Computed values

r2SCAN+U gives triclinic La2MnFeO6 [P-1, triclinic] a mean atomic volume of 12.2 Å3/atom.

r2SCAN predicts that KCu5S4 [P-4m2] has a mean atomic volume of 17.3 Å3/atom.

PBEsol predicts that tetragonal calcium acetylide [I4/mmm, tetragonal] (+2.4% biaxial strain in the (100) plane) has a mean atomic volume of 16.0 Å3/atom. In the lab, unstrained CaC2 (P-1) shows a volume of 16.32 Å³/atom (diffraction).

r2SCAN+U predicts that tetragonal Ba3W2Mo2O12 [P-4m2, tetragonal] has a mean atomic volume of 13.9 Å3/atom.

PET-OMAD-S (machine-learned potential) gives hexagonal ordered Si0.5Sn0.5 [P6_3mc, hexagonal] a mean atomic volume of 26.9 Å3/atom.

r2SCAN gives LiCu [Pm-3m] a mean atomic volume of 12.4 Å3/atom.

r2SCAN gives hexagonal CaLa6Au3 [P6_3mc, hexagonal] a mean atomic volume of 32.3 Å3/atom.

PBE gives rhombohedral ordered CeSb0.5P0.5 [R-3m, rhombohedral] a mean atomic volume of 28.2 Å3/atom.